| Compound | Symmetry | Case | measured | Method | Remark | Result |
|---|---|---|---|---|---|---|
| IrPTe | Pca2_1 | point defect As_{P}, 1/8 substitution | - | hybrid DFT (HSE06) | - | theoretical width of the largest electronic gap close to E_F 1.373 eV; theoretical electronic gap between occupied and empty levels 1.373 eV |
| W3MoSe3Te5 | Cm | Bi substituting for Se (site 3 of 3), 1 in 6 | - | TASK | doubtful: the moment doesn't fit the electron count, so bands are partly filled on this k-mesh | theoretical width of the largest electronic gap close to E_F 0.584 eV; theoretical electronic gap between occupied and empty levels 0.000 eV |
| CrPS4 | C2/m | - | optical gap 1.4 eV (optical absorption edge), ordered moment 2.8 μB (for Cr, 3 K, neutron powder diffraction) | hybrid DFT (HSE06) | - | theoretical width of the largest electronic gap close to E_F 2.216 eV; theoretical electronic gap between occupied and empty levels 2.216 eV; highest spin moment of any atom 3.009 Bohr magnetons |
| WMo3S6Se2 | Imm2 | - | - | hybrid DFT (HSE06) | - | theoretical width of the largest electronic gap close to E_F 1.179 eV; theoretical electronic gap between occupied and empty levels 1.179 eV |